Ca2HfPt7As3 (space group I-4m2) by r²SCAN → V/N 18.4 Å³ per atom
Rh3B2 (space group Imma) by MACE-MPA-0 (machine-learned potential) → V/N 11.6 Å³ per atom
CaMg5Se6 (space group C2/m), +1% biaxial strain in the (100) plane by SevenNet-l3i5+D3(BJ) (machine-learned potential) → V/N 21.1 Å³ per atom
ScAg2 (space group I4/mmm) by AM05 → V/N 18.0 Å³ per atom
TlIn2Ga3I6 (space group C2/m) by r²SCAN+rVV10 → V/N 37.6 Å³ per atom
K2SnHfTeSe3 (space group Pm) by PBEsol → V/N 29.0 Å³ per atom
WCu2Ni (space group Pmmm) by HSE06 → V/N 12.5 Å³ per atom
Li2Be2S3 (space group C2/c) by r²SCAN → V/N 14.8 Å³ per atom
LiTl3O2 (space group C2/m) by vdW-DF-cx → V/N 19.4 Å³ per atom
Fe2NiB2 (space group P4/mbm) by r²SCAN (remark: doubtful) → V/N 8.6 Å³ per atom
MgScIrPb (space group F-43m) by WC → V/N 18.3 Å³ per atom
Na2PbMgO4 (space group P2/m) by r²SCAN → V/N 12.1 Å³ per atom
SnMo3Se2Te6 (space group P3m1) by r²SCAN+rVV10 → V/N 25.8 Å³ per atom
Ta3Sn (space group P4/mmm) by r²SCAN → V/N 18.5 Å³ per atom [measured: Ta3Sn (Pm-3n): volume 18.36 Å³/atom (diffraction)]
AgZn2F6 (space group P42/mnm) by r²SCAN → V/N 12.5 Å³ per atom
La4Ir2Sn3Ge2 (space group C2/m) by r²SCAN → V/N 25.7 Å³ per atom
AlGa3P3As (space group R3m) by LDA → V/N 20.5 Å³ per atom
LaYPS (space group R3m) by PBEsol → V/N 23.3 Å³ per atom
Fe3Co4 (space group C2/m) by r²SCAN → V/N 11.3 Å³ per atom
ZnSiO3 ilmenite by LDA → V/N 8.8 Å³ per atom [measured: ZnSiO3 (C2/c): volume 11.05 Å³/atom (diffraction)]
rock-salt MgSe (space group Fm-3m) by PBEsol → V/N 20.2 Å³ per atom
CaPd8Zn4 (space group I4/mmm) by r²SCAN → V/N 15.5 Å³ per atom
CsSnPBr6 (space group P312) by PBEsol → V/N 39.3 Å³ per atom
BaCaZn4O6 (space group C2/m) by r²SCAN → V/N 12.6 Å³ per atom